We ran r2SCAN+rVV10 on In(101)/YVO4(100) (zircon structure) and found that its spacing is 2.40 Å. We ran G0W0 from r2SCAN on orthorhombic ordered Ta0.75Nb0.25C [No. 65] and found that its lifetime of electrons at 2 eV by G0W0 is 9.3 fs, its inelastic mean free path of electrons at 2 eV by G0W0 is 6.4 nm, its inelastic mean free path of electrons at 5 eV by G0W0 is 1.7 nm, its lifetime of holes at 2 eV by G0W0 is 13.0 fs and its inelastic mean free path of holes at 2 eV by G0W0 is 9.1 nm. We ran r2SCAN + spin-orbit coupling on holes in monoclinic BaCuN [No. 15] (remark: The undoped crystal's own electrons and holes change the coefficient by 10 μV/K or more up to 10²⁰ per cm³ at 300 K, up to 10²⁰ at 600 K and up to 10²¹ at 900 K, and the second set's often at heavier doping and lower temperature too. Those values, of which some even have their sign reversed, hang on the gap, and on giving electrons and holes the same relaxation time. r2SCAN can close a real gap. HSE06 gives these bands a gap of 0.55 eV) and found that its highest power factor over relaxation time (with a coefficient of at least 100 microvolt per K, 300 K) is 3.0 ×10¹⁰ W/(m K² s) and its highest power factor over relaxation time (with a coefficient of at least 100 microvolt per K, 600 K) is 8.3 ×10¹⁰ W/(m K² s). We ran WC on tetragonal HfAs [No. 129] and found that its density of states within about 0.2 eV of the Fermi level is 0.446 states/eV per atom and its mean Fermi velocity is 6.296 10⁵ m/s. We ran HSE06 + spin-orbit coupling on electrons in InGaAlSb3 [Imm2] and found that its Seebeck coefficient at 300 K (doping 1e+18 per cm³) is -160 μV/K, its Seebeck coefficient at 300 K (doping 1e+19 per cm³) is -110 μV/K and its Seebeck coefficient at 300 K (doping 1e+20 per cm³) is -94 μV/K. We ran r2SCAN with the coupling to phonons on trigonal YZr2N3 [No. 164] (spin-orbit: if heavy) and found that its Sommerfeld coefficient γ in r2SCAN, with any correction for spin-orbit coupling is 5.89 mJ/(mol K²). When orthorhombic DyWB4 [No. 55] is calculated with DFT (PBEsol), the net magnetic moment is 0.8 μB per atom. When orthorhombic VRh [No. 65] is calculated with HSE06 hybrid DFT, the volume is 13 Å³ per atom. In experiments on VRh (P4/mmm), the volume is 13.58 Å³/atom (diffraction). When tetragonal Sr2Pt4ZnAs3 [No. 115] is calculated with r2SCAN meta-GGA, the field gradient Vzz (Sr) is -0.46 ×10²¹ V/m², the field gradient's asymmetry (Sr) is 0.48, the quadrupole coupling size (Sr) is 3.39 MHz, the highest NQR line (Sr) is 0.554 MHz, the field gradient Vzz (Zn) is 2.58 ×10²¹ V/m² and the field gradient's asymmetry (Zn) is 0.00. We ran r2SCAN meta-GGA on the neutral S vacancy in orthorhombic diiridium trisulfide [No. 60] (site 4c at 0 0.55 0.25, S-rich) and found that its formation energy is 3.1 eV. When tetragonal SrMgBi2 [No. 129] is calculated with r2SCAN+rVV10, the reflectance (450 nm) is 45 %, the reflectance (550 nm) is 32 %, the reflectance (633 nm) is 26 % and the reflectance (650 nm) is 25 %. We ran r2SCAN with HSE06 band edges on Ge on the P site in defect zincblende Si3P4 and found that its unpaired electrons (charge +1) is 0.00 and its unpaired electrons (charge 0) is 1. We ran r2SCAN+U+rVV10 on hexagonal CsVBr3 [No. 194] and found that its largest spin moment within a sphere is 2.54 μB and its best other order less best altermagnet is -0.6 meV per magnetic atom. Measurements on it find an ordered moment of 1.87 μB (for V, neutron diffraction). We ran r2SCAN meta-GGA on monoclinic AgHg3F7 [No. 12] and found that its electron mass (along b) is 0.35 m_e, its electron mass (at 17° from the normal to the bc plane) is 0.38 m_e and its electron mass (at 17° from c) is 0.42 m_e. We ran r2SCAN meta-GGA on monoclinic Ag2V3TeS6 [No. 6] and found that its calculated band gap is 0.0 eV. We ran rev-vdW-DF2 on CuAgAl2C2O2Cl8 [P1] (+1.5% uniaxial strain along [010], other dimensions held) and found that its calculated smallest direct gap is 3.598 eV.